We ran r²SCAN on InCuSTe (space group No. 24) and found that its lowest optical phonon frequency at Γ (imaginary shown as negative) is 58.15 cm⁻¹, its average κL at room temperature is 5.228 W/(m K) and its mean phonon thermal conductivity κph at room temperature, excluding phonon-isotope scattering is 5.279 W/(m K).
Measurements on GaIn3As4 (alloy, F-43m) find a band gap of 0.57 eV (13 K, photoluminescence). When GaIn3As4 (space group No. 115) is calculated with HISS, the calculated direct band gap is 0.799 eV.
When ScFe4Al (space group F-43m) is calculated with r²SCAN, the net spin moment is 1.42 μB per atom.
We ran Boltzmann equation in the hybrid HSE06 on SnAu3P7 (space group No. 11) and found that its wave-like tunneling fraction of κL at room temperature from the Boltzmann transport equation with HSE06 is 6.02 % and its mean phonon Γ/ω (HSE06, 300 K) is 1.8 %.